DFT results

Sr2Bi2Se5 (No. 164) by r2SCAN+rVV10 -> ratio of bulk modulus to shear modulus 1.64, longitudinal wave velocity 3.35 km/s, S-wave velocity VS 1.94 km/s, average speed of sound 2.15 km/s, θ_Debye 207 K, minimum phonon thermal conductivity 0.42 W/(m·K)
HfGeS3 (No. 62) by r2SCAN+rVV10 -> ratio of bulk modulus to shear modulus 1.55, longitudinal wave velocity 3.23 km/s, S-wave velocity VS 1.90 km/s, average speed of sound 2.11 km/s, θ_Debye 221 K, minimum phonon thermal conductivity 0.48 W/(m·K)
triclinic Ag2Mo2O7 by r²SCAN -> ratio of bulk modulus to shear modulus 3.47, longitudinal wave velocity 3.82 km/s, S-wave velocity VS 1.74 km/s, average speed of sound 1.96 km/s, θ_Debye 247 K, minimum phonon thermal conductivity 0.72 W/(m·K)
Sr2Ag7In (No. 115) by r²SCAN (remark: metallic, and in good metals electrons carry most of the heat) -> ratio of bulk modulus to shear modulus 4.86, longitudinal wave velocity 3.13 km/s, S-wave velocity VS 1.26 km/s, average speed of sound 1.42 km/s, θ_Debye 148 K, minimum phonon thermal conductivity 0.38 W/(m·K)
Ta3Mn7FeAl (No. 156) by r²SCAN (remark: metallic, and in good metals electrons carry most of the heat) -> ratio of bulk modulus to shear modulus 1.33, longitudinal wave velocity 5.09 km/s, S-wave velocity VS 3.12 km/s, average speed of sound 3.44 km/s, θ_Debye 430 K, minimum phonon thermal conductivity 1.1 W/(m·K)
MnGa2S4 (C2/c) by r²SCAN -> ratio of bulk modulus to shear modulus 1.68, longitudinal wave velocity 4.75 km/s, S-wave velocity VS 2.74 km/s, average speed of sound 3.04 km/s, θ_Debye 328 K, minimum phonon thermal conductivity 0.75 W/(m·K)
FeCoZn2 (P4mm) by r²SCAN (remark: metallic, and in good metals electrons carry most of the heat) -> ratio of bulk modulus to shear modulus 2.00, longitudinal wave velocity 5.23 km/s, S-wave velocity VS 2.87 km/s, average speed of sound 3.20 km/s, θ_Debye 410 K, minimum phonon thermal conductivity 1.1 W/(m·K)
Sr2Co3O8 (No. 2) by r2SCAN+U -> ratio of bulk modulus to shear modulus 2.72, longitudinal wave velocity 6.26 km/s, S-wave velocity VS 3.11 km/s, average speed of sound 3.49 km/s, θ_Debye 454 K, minimum phonon thermal conductivity 1.3 W/(m·K)
La5Sn3S (No. 193) by r²SCAN (remark: metallic, and in good metals electrons carry most of the heat) -> ratio of bulk modulus to shear modulus 1.72, longitudinal wave velocity 4.01 km/s, S-wave velocity VS 2.30 km/s, average speed of sound 2.55 km/s, θ_Debye 240 K, minimum phonon thermal conductivity 0.48 W/(m·K)
Cu2(SeO3)2·H2O (P21/c) by r²SCAN -> ratio of bulk modulus to shear modulus 1.90, longitudinal wave velocity 4.25 km/s, S-wave velocity VS 2.36 km/s, average speed of sound 2.63 km/s, θ_Debye 343 K, minimum phonon thermal conductivity 0.96 W/(m·K)
MnCuZn6 (P4/mmm) by r²SCAN (remark: metallic, and in good metals electrons carry most of the heat) -> ratio of bulk modulus to shear modulus 2.72, longitudinal wave velocity 4.48 km/s, S-wave velocity VS 2.23 km/s, average speed of sound 2.50 km/s, θ_Debye 313 K, minimum phonon thermal conductivity 0.88 W/(m·K)
Sc4MgPt5 (P4/mmm) by r²SCAN (remark: metallic, and in good metals electrons carry most of the heat) -> ratio of bulk modulus to shear modulus 3.33, longitudinal wave velocity 4.24 km/s, S-wave velocity VS 1.96 km/s, average speed of sound 2.21 km/s, θ_Debye 255 K, minimum phonon thermal conductivity 0.68 W/(m·K)
Cu3SnO4 (Cm) by r²SCAN (remark: metallic, and in good metals electrons carry most of the heat) -> ratio of bulk modulus to shear modulus 2.95, longitudinal wave velocity 4.13 km/s, S-wave velocity VS 2.00 km/s, average speed of sound 2.24 km/s, θ_Debye 287 K, minimum phonon thermal conductivity 0.83 W/(m·K)
YPt2Ga2 (No. 129) by r²SCAN (remark: metallic, and in good metals electrons carry most of the heat) -> ratio of bulk modulus to shear modulus 5.32, longitudinal wave velocity 4.00 km/s, S-wave velocity VS 1.55 km/s, average speed of sound 1.76 km/s, θ_Debye 199 K, minimum phonon thermal conductivity 0.57 W/(m·K)
Al2Se5 (No. 12) by r2SCAN+rVV10 -> ratio of bulk modulus to shear modulus 1.50, longitudinal wave velocity 3.17 km/s, S-wave velocity VS 1.88 km/s, average speed of sound 2.09 km/s, θ_Debye 213 K, minimum phonon thermal conductivity 0.45 W/(m·K)
Ge3Te4 (No. 12) by r2SCAN+rVV10 (remark: metallic, and in good metals electrons carry most of the heat) -> ratio of bulk modulus to shear modulus 2.10, longitudinal wave velocity 3.39 km/s, S-wave velocity VS 1.83 km/s, average speed of sound 2.04 km/s, θ_Debye 201 K, minimum phonon thermal conductivity 0.43 W/(m·K)
LaIn2Bi (No. 123) by r2SCAN+rVV10 (remark: metallic, and in good metals electrons carry most of the heat) -> ratio of bulk modulus to shear modulus 2.28, longitudinal wave velocity 3.21 km/s, S-wave velocity VS 1.69 km/s, average speed of sound 1.89 km/s, θ_Debye 185 K, minimum phonon thermal conductivity 0.40 W/(m·K)
Cr2CoNi6 (No. 69) by r²SCAN (remark: metallic, and in good metals electrons carry most of the heat) -> ratio of bulk modulus to shear modulus 1.91, longitudinal wave velocity 5.92 km/s, S-wave velocity VS 3.29 km/s, average speed of sound 3.66 km/s, θ_Debye 490 K, minimum phonon thermal conductivity 1.4 W/(m·K)
Mg3BiN (No. 221) by r²SCAN -> ratio of bulk modulus to shear modulus 1.31, longitudinal wave velocity 5.31 km/s, S-wave velocity VS 3.27 km/s, average speed of sound 3.61 km/s, θ_Debye 418 K, minimum phonon thermal conductivity 1.0 W/(m·K)
CuSnIrS4 (No. 74) by r²SCAN -> ratio of bulk modulus to shear modulus 1.89, longitudinal wave velocity 5.07 km/s, S-wave velocity VS 2.82 km/s, average speed of sound 3.14 km/s, θ_Debye 352 K, minimum phonon thermal conductivity 0.84 W/(m·K)
MgCoRhSn (No. 216) by r²SCAN (remark: metallic, and in good metals electrons carry most of the heat) -> ratio of bulk modulus to shear modulus 1.89, longitudinal wave velocity 5.22 km/s, S-wave velocity VS 2.91 km/s, average speed of sound 3.24 km/s, θ_Debye 390 K, minimum phonon thermal conductivity 1.0 W/(m·K)
Zr2InGa (No. 123) by r²SCAN (remark: metallic, and in good metals electrons carry most of the heat) -> ratio of bulk modulus to shear modulus 1.93, longitudinal wave velocity 4.89 km/s, S-wave velocity VS 2.71 km/s, average speed of sound 3.02 km/s, θ_Debye 329 K, minimum phonon thermal conductivity 0.77 W/(m·K)
Sr2PdAl3 (No. 166) by r²SCAN (remark: metallic, and in good metals electrons carry most of the heat) -> ratio of bulk modulus to shear modulus 1.58, longitudinal wave velocity 4.98 km/s, S-wave velocity VS 2.92 km/s, average speed of sound 3.24 km/s, θ_Debye 342 K, minimum phonon thermal conductivity 0.76 W/(m·K)
Pd6GaSn (No. 123) by r²SCAN (remark: metallic, and in good metals electrons carry most of the heat) -> ratio of bulk modulus to shear modulus 3.78, longitudinal wave velocity 4.55 km/s, S-wave velocity VS 2.01 km/s, average speed of sound 2.27 km/s, θ_Debye 272 K, minimum phonon thermal conductivity 0.77 W/(m·K)
EuTl3 (Pm-3m) by r²SCAN (remark: metallic, and in good metals electrons carry most of the heat) -> ratio of bulk modulus to shear modulus 2.28, longitudinal wave velocity 2.32 km/s, S-wave velocity VS 1.22 km/s, average speed of sound 1.36 km/s, θ_Debye 133 K, minimum phonon thermal conductivity 0.28 W/(m·K)
ilmenite-type ZnSiO3 by r²SCAN -> ratio of bulk modulus to shear modulus 2.79, longitudinal wave velocity 7.79 km/s, S-wave velocity VS 3.83 km/s, average speed of sound 4.30 km/s, θ_Debye 617 K, minimum phonon thermal conductivity 2.0 W/(m·K)
SrMg2Al (No. 63) by r²SCAN (remark: metallic, and in good metals electrons carry most of the heat) -> ratio of bulk modulus to shear modulus 1.40, longitudinal wave velocity 5.12 km/s, S-wave velocity VS 3.10 km/s, average speed of sound 3.42 km/s, θ_Debye 338 K, minimum phonon thermal conductivity 0.69 W/(m·K)
Pd7Pt (No. 225) by r²SCAN (remark: metallic, and in good metals electrons carry most of the heat) -> ratio of bulk modulus to shear modulus 3.42, longitudinal wave velocity 4.52 km/s, S-wave velocity VS 2.07 km/s, average speed of sound 2.34 km/s, θ_Debye 282 K, minimum phonon thermal conductivity 0.79 W/(m·K)
AlN (F-43m) by r²SCAN -> ratio of bulk modulus to shear modulus 1.59, longitudinal wave velocity 10.9 km/s, S-wave velocity VS 6.36 km/s, average speed of sound 7.06 km/s, θ_Debye 962 K, minimum phonon thermal conductivity 2.8 W/(m·K) [experimental value: AlN (P63mc): longitudinal speed of sound 10.73 km/s (ceramic, sample density 3.254 g/cm3), mean speed of sound 7.092 km/s (single crystal, average of measured single-crystal elastic constants); AlN (wurtzite, P63mc): transverse speed of sound 6333 m/s, Debye temperature 1150 K]
VNi2P3 (No. 26) by r²SCAN (remark: metallic, and in good metals electrons carry most of the heat) -> ratio of bulk modulus to shear modulus 1.87, longitudinal wave velocity 7.10 km/s, S-wave velocity VS 3.97 km/s, average speed of sound 4.42 km/s, θ_Debye 572 K, minimum phonon thermal conductivity 1.6 W/(m·K)
AgCuPS4 (No. 82) by r²SCAN (remark: metallic, and in good metals electrons carry most of the heat) -> ratio of bulk modulus to shear modulus 3.37, longitudinal wave velocity 4.12 km/s, S-wave velocity VS 1.90 km/s, average speed of sound 2.14 km/s, θ_Debye 228 K, minimum phonon thermal conductivity 0.57 W/(m·K)
AgAuSe2 (No. 14) by r²SCAN (remark: metallic, and in good metals electrons carry most of the heat) -> ratio of bulk modulus to shear modulus 3.18, longitudinal wave velocity 2.73 km/s, S-wave velocity VS 1.28 km/s, average speed of sound 1.45 km/s, θ_Debye 152 K, minimum phonon thermal conductivity 0.37 W/(m·K)